Calculated properties

crystal; symmetry; case; functional; remark; result; experimental value
Sr2SnGeSe5; Cmc21; -; r2SCAN+rVV10; -; "elastic constant C44 16.9 GPa; elastic constant C55 34.7 GPa; elastic constant C66 25.4 GPa"; -
C20H15OPS2; P-1; -; r2SCAN+rVV10; -; m*h,b 2.1 m₀; -
La3Rh2(CN)2N; I4/mmm; -; r²SCAN; -; "C–N nearest-neighbor distance 1.36 Å; Rh–C nearest-neighbor distance 2.23 Å; La–N nearest-neighbor distance 2.53 Å"; -
BaSbS2F; P-1; -; r2SCAN+rVV10; -; average volume per atom 25.0 A^3/atom; -
TiAg; R-3m; -; SCAN; -; average DOS within approximately ±0.4 eV of the Fermi level 1.172 states/eV per atom; -
CrPSeS3; C2/m; at 300 K; r2SCAN+rVV10; -; "median speed of the phonons responsible for heat conduction along the easiest heat-flow direction 2.7 km/s; median lifetime of heat-carrying phonons along the direction of highest thermal conductivity 26 ps"; -
In3Sc3WO12; R-3; random solid solution; r²SCAN; -; "average nearest-neighbor distance d(In–O) 2.19 Å; average nearest-neighbor distance d(Sc–O) 2.14 Å"; -
ordered Mg0.4Cd0.6Te0.2S0.8; I-4m2; at 300 K; r2SCAN+rVV10; -; "κL along a 4.7 W m⁻¹ K⁻¹; κL,b 4.7 W m⁻¹ K⁻¹; κL along c 1.7 W m⁻¹ K⁻¹"; -
V6Cr5Ir; Immm; -; r²SCAN; -; heat of formation -0.17 eV/atom; -
A15 V3Ge; Pm-3n; Be substituting for Ge, 1 in 8; TM; -; average DOS within approximately ±0.4 eV of the Fermi level 1.286 states/eV per atom; -
SrMgRh; Pnma; -; r²SCAN; -; "plasma energy ħω_p 3.04 eV; square root of the mean-square Fermi velocity 4.38 ×10⁵ m/s; product of electrical resistivity ρ and carrier mean free path λ 25.4 ×10⁻¹⁶ Ω m²; plasma frequency along the direction where it is lowest 2.84 eV; largest principal value of ωp 3.31 eV; figure of merit ρλ along the optimal transport axis 20.8 ×10⁻¹⁶ Ω m²"; -
TiAg3; P4/nmm; -; r²SCAN; -; "shear modulus μ 36.0 GPa; Young's modulus 97.3 GPa; Poisson ratio (ν) 0.35; ρ_calc 8.96 g/cc; inverse volume compressibility 108 GPa; AU 1.1"; -
SrMg2PAs; P3m1; -; r²SCAN; -; heat of formation -1.16 eV/atom; -
HfZr4N5; I4/m; interstitial O; r²SCAN; -; "V(host + one O atom) − V(host) 11.1 Å3; ΔM_tot of the cell on adding one O atom 0.00 Bohr magnetons"; -
C18H13BrO2S; P21; -; r2SCAN+rVV10 shifted to the HSE06 gap; -; "theoretical E_onset − Eg 0.04 eV; optical absorption edge at 10 μm⁻¹ (direct transitions only) 2.75 eV; 589 nm absorption coefficient due to k-conserving transitions 0.00 per μm"; -
SiCCl3F3; C2/m; -; r2SCAN+rVV10; -; average volume per atom 20.1 A^3/atom; volume = 21.24 Å³/atom (diffraction)
P4/mmm MnPt(001) on P4mm PbTiO3(100); -; -; r2SCAN+rVV10; this method failed a lab check: work of separation; W_sep 2.26 J/m²; -
FeNi14Ge; Amm2; -; r²SCAN; -; site-projected magnetic moment of Fe 2.96 Bohr magnetons; -
YOS; Cmce; -; r²SCAN; -; "one-dimensional rms displacement of Y atoms at 298 K 0.070 Å; one-dimensional rms displacement of O atoms at 298 K 0.078 Å; one-dimensional rms displacement of S atoms at 298 K 0.094 Å"; -
H8N2ClF; F-43m; at 5 GPa; HSE; -; "unit-cell edge length a 6.970 Å; ρ_calc 1.776 g/cc; mean nearest-neighbor separation 1.190 Å; d_min(F–first shell) 1.983 Å; longest center-to-vertex distance in the F coordination polyhedron 1.983 Å; relative volume change -11.90 %"; -
Ba3Sr4O7; Immm; -; G0W0 with spin-orbit coupling; -; theoretical bandgap 4.45 eV; -
KZn4P3; R-3m; -; LAK; -; theoretical bandgap 1.05 eV; -
Cu2CdSnTe4; I-42m; N on Te's site; HSE; -; "acceptor level (0/-1) above Ev 0.04 eV; acceptor level (0/-1) below Ec 0.67 eV"; -
Sc4In2O9; P-3c1; Vac_O defect, site 6f at 0.31 0 0.25; HSE; further charges may be stable; "double donor level (+2/+1) above Ev 3.17 eV; double donor level (+2/+1) below Ec 2.26 eV; donor level (+1/0) above Ev 3.42 eV; donor level (+1/0) below Ec 2.01 eV; transition level (0/-2) above Ev 5.12 eV; transition level (0/-2) below Ec 0.31 eV"; -